Computed values

We ran DD-RSH-CAM on interstitial H in YAgSe2 [P212121] and found that its (+1/−1) thermodynamic transition level above the valence band edge is 1.45 eV and its (+1/−1) thermodynamic transition level below the conduction band edge is 0.87 eV.

When triclinic Mg9Fe3Al8Si12O48 [P1, #1] is calculated with DFT-HSE06, the largest unsigned sphere-projected magnetic moment among iron sites is 3.56 μB.

When SrPd2InSn [P21/m] is calculated with DFT-r2SCAN, the formation energy per atom is -0.73 eV per atom.

When Mg2VIr3 [P4/mmm] is calculated with DFT-r2SCAN, the formation energy per atom is -0.47 eV per atom.

We ran r²SCAN+rVV10 on MnPt(110) (P4/mmm) on top of C(0001) (P63/mmc) and found that its interfacial work of separation is 0.48 J/m2, its shortest nearest-neighbour distance across the interface is 3.31 Å and its work function difference (MnPt minus C) is 0.38 eV.

We ran DFT-r2SCAN on tetragonal ZrSb4O12 [I4/mmm, #139] and found that its pressure coefficient of the band gap dE_g/dP is 57.5 meV/GPa, its calculated V(dE_g/dV) is -9.38 eV, its calculated hydrostatic deformation potential of the lowest direct gap (dE/d ln V) is -10.1 eV and its bulk modulus of elasticity is 163 GPa.

When Mo3Sb7 [Im-3m] is calculated with BLYP, the longitudinal elastic wave velocity is 4.30 km/s, the transverse sound velocity vt is 2.35 km/s and the Debye temperature is 270 K. In experiments on it, the Debye temperature is 283 K (polycrystal, calorimetric, relaxation calorimetry).

We ran DFT-r2SCAN on orthorhombic CaAlCuS3 [Cmcm, #63] and found that its average volume per atom is 17.7 Å³ per atom.